DFT results

With G₀W₀@r²SCAN, we obtain for alpha-nickel monosulfide (start: r²SCAN) a QP gap E_g from r2SCAN-based G0W0 of 1.22 eV, a minimum spin-conserving direct band gap (r2SCAN+G0W0) of 1.46 eV, a CBM spin splitting (G0W0, r²SCAN starting point) of 0.00 eV and an exchange splitting of the valence band maximum from G₀W₀ on top of r²SCAN of 0.00 eV. Experiment gives it a band gap of 0.15 eV (hexagonal NiAs-type, low-temperature phase, single crystal, optical reflectivity).
Calculations on silver hexachlororhenate in No. 162 (start: r²SCAN) with G₀W₀@r²SCAN yield a QP gap E_g from r2SCAN-based G0W0 of 2.48 eV, a minimum spin-conserving direct band gap (r2SCAN+G0W0) of 2.65 eV, a CBM spin splitting (G0W0, r²SCAN starting point) of 0.00 eV and an exchange splitting of the valence band maximum from G₀W₀ on top of r²SCAN of 0.00 eV.
Calculations on ZnMo2O4 (zinc molybdenum oxide) in No. 227 (start: r²SCAN) with G₀W₀@r²SCAN yield a QP gap E_g from r2SCAN-based G0W0 of 1.99 eV, a minimum spin-conserving direct band gap (r2SCAN+G0W0) of 1.99 eV, a CBM spin splitting (G0W0, r²SCAN starting point) of 0.00 eV and an exchange splitting of the valence band maximum from G₀W₀ on top of r²SCAN of 0.00 eV.
With G₀W₀@r²SCAN, we obtain for cobalt manganite in No. 141 (start: r²SCAN) a QP gap E_g from r2SCAN-based G0W0 of 1.78 eV, a minimum spin-conserving direct band gap (r2SCAN+G0W0) of 1.79 eV, a CBM spin splitting (G0W0, r²SCAN starting point) of 0.00 eV and an exchange splitting of the valence band maximum from G₀W₀ on top of r²SCAN of 0.00 eV.